Compound & Space group & Case & Functional & Remark & Result & measured \\
\hline
Cr & Im-3m & at 8 GPa & PET-OMAD-S (machine-learned potential) & - & volume per atom 10.8 Å3/atom & Cr (Im-3m) at ambient pressure: volume = 11.99 Å³/atom (diffraction) \\
CaEr6Ir2Po2 & Imm2 & element: F & DFT (r2SCAN) & 4f levels left out & mean fluorine binding energy at interstitial sites 6.03 eV; volume expansion upon F insertion 1.6 %; fluorine atoms accommodated per host formula unit 2; energy above the convex hull of competing phases when fully loaded with fluorine 57 meV atom⁻¹; mean fluorine binding energy in the F-filled host 6.03 eV & - \\
YPt₅ intermetallic & P6/mmm, #191 & - & AM05 & - & mean density of states in a window of roughly ±0.2 eV centred on E_F 0.680 states/eV per atom & - \\
Al3P2Sb & I-4m2 & +1.6% biaxial strain in the (001) plane & GLLB-SC & - & directionally averaged hole effective mass (harmonic mean) 0.318 m_e & - \\
TiRuP (titanium ruthenium phosphide) & Pnma, #62 & - & r2SCAN+rVV10 & - & net magnetic moment μ 0.00 μ_B/atom & - \\
Ru₂SnSe₂I₄ & C2/m, #12 & - & DFT (r2SCAN) & - & net magnetic moment μ 0.00 μ_B/atom & - \\
LiSn₂As₂ (lithium tin arsenide) & R3̄m, #166 & - & rev-vdW-DF2 & - & ρ 5.35 g/cm³; energy relative to the most stable decomposition products 50 meV atom⁻¹; density of states at the Fermi level 0.44 per eV per atom & - \\
potassium sulfide & Fm3̄m, #225 & - & DFT (PBEsol) & without LO-TO splitting & ω_max(Γ) 166 cm^-1 & - \\